We ran r2SCAN+U shifted to the HSE06 gap on Yb2Mn2O7 [Fd-3m] and found that its direct absorption at 589 nm is 0.00 per μm and its efficiency of an ideal solar cell 0.5 μm thick by direct absorption is 4.8 %.

We ran r²SCAN on SrMg2N2 [P-3m1] and found that its bulk modulus is 102 GPa.

When InGa2Al3Sb6 [Pmm2] is calculated with PBEsol, the lowest optical phonon at the zone centre (negative if imaginary) is 37.24 cm⁻¹, the mean lattice thermal conductivity at 300 K is 14.42 W/(m K) and the mean lattice thermal conductivity at 300 K with a single isotope of each element is 14.55 W/(m K).

We ran HSE06 on a substitutionally disordered alloy of AgAl0.733Sc0.267O2 [R-3m] and found that its calculated band gap with spin-orbit coupling is 2.92 eV.

We ran r²SCAN on Mg9InGa2 [P4/mmm] and found that its resistivity times mean free path along worst axis is 10.7 ×10⁻¹⁶ Ω m².

We ran r²SCAN on a Zr_Ru center in RuAl2 [I4/mmm] (1 in 9) and found that its lattice constant a is 3.164 Å, its lattice constant c is 8.540 Å, its mean distance from the doped site to its 14 nearest neighbours is 2.871 Å and its change in volume per atom is 3.873 %.

When PtAl7 [P-1] is calculated with EAM (force field), the shear modulus (Hill average) is 42.75 GPa, the Young's modulus (Hill average) is 112.4 GPa, the Poisson's ratio (Hill average) is 0.315, the longitudinal speed of sound in a polycrystal is 5.586 km/s, the transverse speed of sound in a polycrystal is 2.902 km/s and the elastic Debye temperature is 386.2 K.

When SiSe2 (Ibam) at ambient pressure is measured, the volume is 28.28 Å³/atom (diffraction). We ran r2SCAN+rVV10 on orthorhombic SiSe2 [Ibam] (at 2 GPa) and found that its volume is 25.1 Å³/atom.

We ran r²SCAN on Ni3Ga [P63/mmc] and found that its mean Bader charge (Ni) is -0.14 e and its mean Bader charge (Ga) is 0.42 e.

We ran r2SCAN+rVV10 on cubic LaPt2(111)/hexagonal InGaO3(0001) (remark: this method failed a lab check: work of separation) and found that its work of separation is 3.64 J/m².

We ran r²SCAN on a neutral Mg-on-Ir antisite (14-fold site) in Mg2Ir5B2As [P4/mbm] (40-atom cell, from the pure elements) and found that its defect formation energy is 0.84 eV.

We ran r²SCAN on AgPdO2 [P2/m] and found that its static permittivity is 17.9.

We ran r²SCAN on Sr8AgZn2 [C2/m] and found that its volume is 40.3 Å³/atom.

When CuC3H6S3I [P-1] is calculated with r2SCAN+rVV10, the elastic constant (C45) is 2.4 GPa, the elastic constant (C46) is 0.8 GPa and the elastic constant (C56) is -2.2 GPa.

When C21H12 [R3c] is calculated with r2SCAN+rVV10, the shear modulus is 6.2 GPa, the Young's modulus is 16.0 GPa, the Poisson ratio is 0.29, the density is 1.51 g/cm³, the hydrostatic bulk modulus is 12.6 GPa and the universal anisotropy index is 2.3.

When FePdPt2 [P4/mmm] is calculated with r²SCAN, the field gradient Vzz (Fe) is 0.99 ×10²¹ V/m², the field gradient's asymmetry (Fe) is 0.00, the field gradient Vzz (Pd) is -1.26 ×10²¹ V/m², the field gradient's asymmetry (Pd) is 0.00, the quadrupole coupling size (Pd) is 20.1 MHz and the highest NQR line (Pd) is 6.03 MHz.

When Fe2CoPb [F-43m] is calculated with BEEF-vdW, the lowest optical phonon at the zone centre (negative if imaginary) is 146.3 cm⁻¹.

We ran r²SCAN on Ga6PAs5 [Cm] (-3% biaxial strain in the (010) plane, other dimensions held) and found that its calculated smallest direct gap is 1.327 eV.

We ran PBEsol on Nb4TaC4 [I4/m] and found that its density of states within about 0.2 eV of the Fermi level is 0.346 states/eV per atom.

When Pb2TiF8 [C2/m] is calculated with r²SCAN, the electrons per atom (filled shells, F 2p) is 5.6 and the band centre from the valence band top (filled shells, F 2p) is -2.85 eV.

When an Al_Hf center in Hf2TiS6 [C2/m] is calculated with r2SCAN+rVV10 with HSE06 band edges, the transition level above valence band (+1/-1) is 0.11 eV and the transition level below conduction band (+1/-1) is 1.20 eV.

As measured, Li2BaSiSe4 (I-42m) has a density of 4.16 g/cm³ (tetragonal, calculated from X-ray cell). When Li2BaSiSe4 [I-42m] is calculated with r2SCAN+rVV10, the energy above hull is 0.0 meV/atom, the cohesive energy is 4.06 eV/atom and the density is 4.14 g/cm³.

We ran r²SCAN on BaScSe2F [P4/mmm] (remark: without LO-TO splitting) and found that its top optical phonon is 356 cm-1.

We ran PBEsol on Hf2InN [R-3m] (+1% uniaxial strain along [11-20]) (remark: doubtful) and found that its mean Fermi velocity is 4.420 10⁵ m/s.

We ran r2SCAN, from the Fermi surface on Au2Cd3In [Pmc21] and found that its mean plasma frequency is 5.46 eV.

We ran r²SCAN on InAlSbAs [P3m1] and found that its calculated widest gap near the Fermi level is 0.333 eV and its calculated gap between filled and empty levels is 0.333 eV.

We ran r2SCAN+rVV10 on orthorhombic Pd3S(001)/rhombohedral PtTe(0001) and found that its work of separation is 1.44 J/m², its shortest distance across is 2.49 Å and its contact potential is -0.295 eV.

When Ta3NbAsBi3 [Cm] is calculated with PET-OMAD-S (machine-learned potential), the lowest optical phonon at the zone centre (negative if imaginary) is 63.92 cm⁻¹.

We ran r²SCAN on AlB2-type calcium disilicide and found that its interband ε2 (3 eV) is 9.7 and its interband ε2 (5 eV) is 9.0.

We ran r²SCAN on Ga substituting for Si (site 1 of 3) in Ti3Mo2Si3C8 [P3m1] (16.7% Ga) and found that its density of states within about 0.4 eV of the Fermi level is 0.322 states/eV per atom.

When SiC2N6H12F6 (bis(guanidinium) hexafluorosilicate) [C2/m] is calculated with r2SCAN+rVV10, the hole mass (along b) is 1.3 m_e and the hole mass (along c) is 2.0 m_e.

We ran r²SCAN on MgZnO2 [I-42d] and found that its energy above hull is 69 meV/atom, its cohesive energy is 4.45 eV/atom and its density is 4.28 g/cm³.